crystal & space group & system & method & theoretical energy gap [eV] & observed \\
\hline
Th2NbVS6 & P21/c & - & r²SCAN & 0.00 & - \\
NbTc$_{2}$Ge & #63 & - & r²SCAN & 0.00 & - \\
Rb$_{2}$Ni$_{3}$As$_{4}$ & #69 & - & r²SCAN+rVV10 & 0.00 & - \\
elpasolite caesium silver bismuth chloride & - & - & r²SCAN & 2.18 & band gap 2.77 eV (double perovskite) \\
CsPbI$_{2}$Br perovskite & #123 & - & HSE & 1.80 & - \\
Bi$_{2}$AlS$_{4}$Br & #12 & - & HSE06+D3 & 2.44 & - \\
MgSr & #221 & - & GGA-PBEsol & 0.00 & - \\
Al4P3As & P-4m2 & on the lattice of Ga4P3As & GGA-PBE & 1.46 & - \\
wurtzite zinc monoxide & #186 & -0.8% (0001) biaxial strain & GGA-PBE & 0.80 & unstrained ZnO (P63mc): band gap 3.4 eV \\
(C$_{2}$H$_{4}$O$_{2}$)$_{2}$(Cl$_{2}$) & #2 & - & r²SCAN+D4 & 3.54 & - \\
HfSSe & #10 & - & HSE06@PBE & 1.17 & - \\
wurtzite-derived Zn$_{3}$MoN$_{4}$ & - & start: r²SCAN & GW (G0W0 from r²SCAN) & 3.33 & - \\